DFT results

| Compound | Symmetry | System | Theory | Remark | Volume [Å3/atom] | experiment |
|---|---|---|---|---|---|---|
| Ag3MnNO3F6 | P1 | - | DFT (r2SCAN) | - | 12.6 | - |
| geikielite (TiMgO3) | - | - | B3LYP | - | 10.4 | volume = 10.25 Å³/atom (diffraction) |
| AlZn2O2N | Cmc21 | - | r2SCAN+rVV10 | - | 11.2 | - |
| Zn4MgSeS2Te2 | Cm | - | DFT (PBEsol) | - | 23.9 | - |
| GaCu2BS4 | I-4 | - | r2SCAN+rVV10 | - | 16.1 | - |
| YLaO3 | P-3m1 | at a pressure of 5 GPa | DFT (PBEsol) | - | 14.1 | - |
| Cu2PtRhTe8 | C2/m | - | DFT (PBEsol) | - | 23.7 | - |
| In2AgAu3 | P3m1 | - | DFT (PBEsol) | - | 19.0 | - |
| ZnCd3Se3Te | Pm | - | r2SCAN+SOC | - | 28.7 | - |
| SnRb2SbH | P21/m | - | r2SCAN+rVV10 | - | 34.3 | - |
| TlGe3TaO9 | P-6c2 | - | DFT (r2SCAN) | - | 15.7 | volume = 15.50 Å³/atom (diffraction) |
| IrTi2WO8 | Cmm2 | -0.75% [001] uniaxial strain | DFT (PBEsol) | - | 10.7 | - |
| ordered Mg0.25Cd0.75Te | P-43m | - | MACE-MPA-0 (machine-learned potential) | - | 36.3 | - |
| ordered Hf0.5Ti0.5B2 | Pmmm | - | hybrid DFT (HSE06) | - | 9.2 | - |
| BaMg2F8 | C2/m | - | DFT (r2SCAN) | - | 12.2 | - |
| Pt3STeSe4 | P1 | - | SCAN+rVV10 | - | 21.4 | - |
| Cs2SbBr5 | I4mm | - | r2SCAN+rVV10 | - | 39.1 | - |
| Au3LaO4 | Pm-3n | - | hybrid DFT (HSE06) | - | 14.6 | - |
| AlSc2InN4 | P2/m | - | MACE-MPA-0 (machine-learned potential) | - | 11.0 | - |
| InPt2Ca2 | Immm | - | DFT (r2SCAN) | - | 22.5 | - |
| CuBaO2 | Cmmm | -0.8% [010] uniaxial strain | DFT (r2SCAN) | - | 15.2 | - |
| CaSc4Pt5 | P4/mmm | - | DFT (r2SCAN) | - | 18.4 | - |
| CuAgCs2BrCl5 | Fmm2 | - | DFT (r2SCAN) | - | 28.2 | - |
| FeZrTaO6 | P42nm | - | r2SCAN+U | - | 11.7 | - |
| CsSrUBr6 | P-31c | - | r2SCAN+U | - | 45.7 | - |
| Zn2MnN3 | Cmc21 | - | DFT (r2SCAN) | not the ground state | 11.2 | - |
| AlGaP2S8 | P222 | - | r2SCAN+rVV10 | - | 25.2 | - |
| Cu2PS5 | P1 | - | r2SCAN+rVV10 | - | 20.1 | - |
| Dy2Ba3P4S16 | Pbcn | - | vdW-DF-cx | - | 24.1 | volume = 24.72 Å³/atom (293 K, diffraction) |
| Pd3Ta2Se8 | Pbam | - | r2SCAN+rVV10 | - | 22.4 | - |
| CoSnF4 | P21/c | - | r2SCAN+U+rVV10 | - | 13.8 | - |
| RbAsF4 | P21 | - | DFT (r2SCAN) | - | 18.3 | - |